DFT results

## tetragonal Sc<sub>3</sub>Pd<sub>2</sub>Pt (P4/mmm, no. 123)
PBEsol+DMFT results
Sommerfeld constant: 8.460 mJ/(mol K²)

## tetragonal Pt<sub>2</sub>CoAl (I4/mmm, no. 139)
DFT-r2SCAN results
distance to the convex hull: 7 meV per atom
E<sub>coh</sub>: 5.59 eV atom⁻¹
DOS at the Fermi level: 0.25 per eV per atom
Sommerfeld parameter γ from the bare DOS at E<sub>F</sub>: 2.32 mJ/(mol K²)
mass density: 14.33 g/cm3
E<sub>form</sub> (SOC): -0.649 eV atom⁻¹

## rhombohedral Sc<sub>2</sub>Zn<sub>16</sub>Ga (R3m, no. 160)
DFT-r2SCAN results
distance to the convex hull: 7 meV per atom
E<sub>coh</sub>: 2.02 eV atom⁻¹
DOS at the Fermi level: 0.19 per eV per atom
Sommerfeld parameter γ from the bare DOS at E<sub>F</sub>: 8.7 mJ/(mol K²)
mass density: 7.03 g/cm3

## alpha-quartz-type GaAsO4 (P3121)
DFT-r2SCAN results
lattice vibrational entropy at 100 K: 35.4 J/(mol K)
lattice vibrational entropy at 200 K: 81.0 J/(mol K)
lattice vibrational entropy at 298 K: 118.8 J/(mol K)
lattice vibrational entropy at 600 K: 203.4 J/(mol K)
lattice vibrational entropy at 1000 K: 274.2 J/(mol K)

## orthorhombic BaZrO<sub>3</sub> (Imma, no. 74)
DFT-r2SCAN results
heat capacity C<sub>v</sub> at 50 K: 24.5 J/(mol K)
heat capacity C<sub>v</sub> at 100 K: 55.5 J/(mol K)
heat capacity C<sub>v</sub> at 200 K: 89.0 J/(mol K)
heat capacity C<sub>v</sub> at 298 K: 104.0 J/(mol K)
heat capacity C<sub>v</sub> at 600 K: 118.5 J/(mol K)
heat capacity C<sub>v</sub> at 1000 K: 122.5 J/(mol K)
expt.: BaZrO3 (Pm-3m): heat capacity = 101.7 J/(mol K) (powder, 298.15 K, drop calorimetry)

## CuAl<sub>2</sub>
DFT-r2SCAN results
excess volume relative to the pure elements: -0.16 %
enthalpy of formation: -46.23 kJ/mol
decomposition energy (compound minus competing phases): 0.33 kJ/mol
tensile modulus: 115.200 GPa
modulus of hydrostatic compression: 114.3 GPa
shear modulus G: 43.3 GPa

## orthorhombic Sr<sub>2</sub>FeAuS<sub>4</sub> (Pmm2, no. 25)
PET-OMat, harmonic, at constant volume, on a structure that the potential relaxed and DFT didn't results
harmonic heat capacity at 298 K by a learned potential: 186.4 J/(mol K)

## orthorhombic TbSnGe (Cmcm, no. 63)
DFT-r2SCAN results
remark: 4f levels left out
distance to the convex hull: 0.0 meV per atom
DOS at the Fermi level: 0.40 per eV per atom
Sommerfeld parameter γ from the bare DOS at E<sub>F</sub>: 2.82 mJ/(mol K²)
mass density: 8.12 g/cm3
E<sub>form</sub> (SOC): -0.697 eV atom⁻¹

## trigonal HfPtVS<sub>6</sub> (P312, no. 149)
PBEsol+DMFT results
Sommerfeld constant: 56.430 mJ/(mol K²)

## half-Heusler HoNiBi, element: Ni
r2SCAN, harmonic results
first phonon band gap edge ratio from r2SCAN (upper/lower, 1 when there is no gap): 1
zero-point energy (ZPE) calculated with r2SCAN: 22.9 meV per atom
DFT (r2SCAN) vibrational entropy at T = 298 K: 119.7 J/(mol K)
nickel phonon band centre ω<sub>av</sub> (r2SCAN): 156 cm-1
average force constant of the Ni atoms from the r2SCAN meta-GGA: 86 N/m
square root of the one-axis MSD of nickel atoms at 0 K calculated with the r²SCAN functional: 0.0444 angstrom

## a-MoNiW (atomic ratio Mo:Ni:W = 46:27:27)
DFT-r2SCAN results
remark: a learned potential made the glass
DOS at the Fermi level: 0.83 per eV per atom
unrenormalized Sommerfeld coefficient γ: 2.4 ×10⁻⁴ k_B/K per atom

## orthorhombic TaRh (Cmcm, no. 63)
PBEsol+DMFT results
Sommerfeld constant: 3.404 mJ/(mol K²)

## orthorhombic V<sub>3</sub>GaN (Cmcm, no. 63)
PBEsol+DMFT results
Sommerfeld constant: 14.085 mJ/(mol K²)

## tetragonal BaMn<sub>2</sub>P<sub>2</sub> (I4/mmm, no. 139)
r2SCAN, quasi-harmonic to first order, at constant pressure, with the electrons' part, if any results
constant-pressure heat capacity C<sub>p</sub> at 300 K computed with the r2SCAN functional: 117.5 J/(mol K)
expt.: heat capacity = 122.7 J/(mol K) (ThCr2Si2-type tetragonal, single crystal, 291 K, heat capacity)

## Ru2HfSi (P4/mmm)
PET-OMAD-S (machine-learned potential) results
direction-averaged CLTE at 300 K: 7.376 ×10⁻⁶ K⁻¹
mode-averaged Grüneisen parameter at T = 300 K: 1.961
C<sub>p</sub>(300 K): 92.88 J/(mol K)
entropy S at T = 298.15 K: 112.72 J/(mol K)

## Ta2Fe3Ge (P63/mmc)
PBEsol+DMFT at 600 K with a fixed double counting results
minimum of the magnetic-ion character at the VBM and at the CBM (DMFT, 0 if gapless or if the gap is set by a wide band): 0.00 %
electronic heat capacity coefficient by DMFT: 73.2 mJ/(mol K²)

## monoclinic La<sub>2</sub>Nb<sub>3</sub>Si<sub>4</sub> (P2<sub>1</sub>/c, no. 14)
DFT-r2SCAN results
distance to the convex hull: 61 meV per atom
E<sub>coh</sub>: 5.80 eV atom⁻¹
DOS at the Fermi level: 0.53 per eV per atom
Sommerfeld parameter γ from the bare DOS at E<sub>F</sub>: 11.34 mJ/(mol K²)
mass density: 6.31 g/cm3

## orthorhombic VCoGe (Pnma, no. 62)
DFT-r2SCAN results
distance to the convex hull: 97 meV per atom
E<sub>coh</sub>: 4.70 eV atom⁻¹
DOS at the Fermi level: 0.25 per eV per atom
Sommerfeld parameter γ from the bare DOS at E<sub>F</sub>: 1.77 mJ/(mol K²)
mass density: 7.79 g/cm3

## Mg2PdBi (P4/mmm)
DFT-r2SCAN results
distance to the convex hull: 112 meV per atom
E<sub>coh</sub>: 2.84 eV atom⁻¹
DOS at the Fermi level: 0.35 per eV per atom
Sommerfeld parameter γ from the bare DOS at E<sub>F</sub>: 3.32 mJ/(mol K²)
mass density: 7.17 g/cm3
E<sub>form</sub> (SOC): -0.368 eV atom⁻¹

## rhombohedral C<sub>12</sub>H<sub>24</sub>INaO<sub>6</sub> (R-3, no. 148)
r2SCAN+rVV10 results
heat capacity C<sub>v</sub> at 50 K: 106 J/(mol K)
heat capacity C<sub>v</sub> at 100 K: 176 J/(mol K)
heat capacity C<sub>v</sub> at 200 K: 273 J/(mol K)
heat capacity C<sub>v</sub> at 298 K: 365 J/(mol K)
heat capacity C<sub>v</sub> at 600 K: 629 J/(mol K)
heat capacity C<sub>v</sub> at 1000 K: 818 J/(mol K)

## orthorhombic Ta<sub>4</sub>Mo<sub>3</sub>Ir (Pmmm, no. 47)
DFT-r2SCAN results
distance to the convex hull: 16 meV per atom
E<sub>coh</sub>: 7.34 eV atom⁻¹
DOS at the Fermi level: 0.58 per eV per atom
Sommerfeld parameter γ from the bare DOS at E<sub>F</sub>: 10.96 mJ/(mol K²)
mass density: 15.17 g/cm3
E<sub>form</sub> (SOC): -0.373 eV atom⁻¹

## cubic Fe<sub>3</sub>Co<sub>4</sub>Al (Im-3m, no. 229)
r2SCAN, quasi-harmonic to first order, at constant pressure, with the electrons' part, if any results
constant-pressure heat capacity C<sub>p</sub> at 300 K computed with the r2SCAN functional: 180.8 J/(mol K)

## tetragonal Ta<sub>4</sub>MoIr<sub>3</sub> (I4/mmm, no. 139)
PBEsol+DMFT results
Sommerfeld constant: 16.080 mJ/(mol K²)

## cubic Ti<sub>3</sub>MgC (Pm-3m, no. 221)
DFT-r2SCAN results
lowest Γ-point phonon frequency excluding acoustic modes (imaginary reported as negative): 217.6 cm-1
direction-averaged CLTE at 300 K: 6.024 ×10⁻⁶ K⁻¹
mode-averaged Grüneisen parameter at T = 300 K: 1.105
C<sub>p</sub>(300 K): 106.05 J/(mol K)
entropy S at T = 298.15 K: 108.85 J/(mol K)

## cubic Sc<sub>3</sub>FeO (Pm-3m, no. 221), -1.5% biaxial strain in the (111) plane, other dimensions held
PBEsol+DMFT results
Sommerfeld constant: 61.40 mJ/(mol K²)

## triclinic ZnVO<sub>3</sub> (P-1, no. 2)
r2SCAN+U results
heat capacity C<sub>v</sub> at 50 K: 12.5 J/(mol K)
heat capacity C<sub>v</sub> at 100 K: 35.5 J/(mol K)
heat capacity C<sub>v</sub> at 200 K: 73.0 J/(mol K)
heat capacity C<sub>v</sub> at 298 K: 94.0 J/(mol K)
heat capacity C<sub>v</sub> at 600 K: 115.0 J/(mol K)
heat capacity C<sub>v</sub> at 1000 K: 121.0 J/(mol K)

## MgZr2N3 (Pnma)
DFT-r2SCAN results
distance to the convex hull: 5 meV per atom
E<sub>coh</sub>: 6.32 eV atom⁻¹
DOS at the Fermi level: 0.16 per eV per atom
Sommerfeld parameter γ from the bare DOS at E<sub>F</sub>: 2.28 mJ/(mol K²)
mass density: 5.95 g/cm3

## Sr2Rh4GeSb3 (P-4m2)
DFT-r2SCAN results
distance to the convex hull: 34 meV per atom
E<sub>coh</sub>: 4.45 eV atom⁻¹
DOS at the Fermi level: 0.61 per eV per atom
Sommerfeld parameter γ from the bare DOS at E<sub>F</sub>: 14.4 mJ/(mol K²)
mass density: 8.01 g/cm3
E<sub>form</sub> (SOC): -0.763 eV atom⁻¹

## hexagonal Ca<sub>3</sub>AgIn<sub>3</sub>Si<sub>2</sub> (P-62m, no. 189)
DFT-r2SCAN results
distance to the convex hull: 50 meV per atom
E<sub>coh</sub>: 3.34 eV atom⁻¹
DOS at the Fermi level: 0.18 per eV per atom
Sommerfeld parameter γ from the bare DOS at E<sub>F</sub>: 3.87 mJ/(mol K²)
mass density: 4.98 g/cm3

## rhombohedral SrCaAg<sub>4</sub>In<sub>2</sub> (R-3m, no. 166)
DFT-r2SCAN results
distance to the convex hull: 63 meV per atom
E<sub>coh</sub>: 2.81 eV atom⁻¹
DOS at the Fermi level: 0.41 per eV per atom
Sommerfeld parameter γ from the bare DOS at E<sub>F</sub>: 7.68 mJ/(mol K²)
mass density: 6.78 g/cm3

## trigonal Co<sub>3</sub>CuIn<sub>2</sub> (P3m1, no. 156), at 4.5 GPa
PBEsol+DMFT results
Sommerfeld constant: 70.20 mJ/(mol K²)

## Hf2Zn3 (Cmcm)
DFT-r2SCAN results
distance to the convex hull: 22 meV per atom
E<sub>coh</sub>: 3.68 eV atom⁻¹
DOS at the Fermi level: 0.63 per eV per atom
Sommerfeld parameter γ from the bare DOS at E<sub>F</sub>: 7.45 mJ/(mol K²)
mass density: 10.69 g/cm3
E<sub>form</sub> (SOC): -0.249 eV atom⁻¹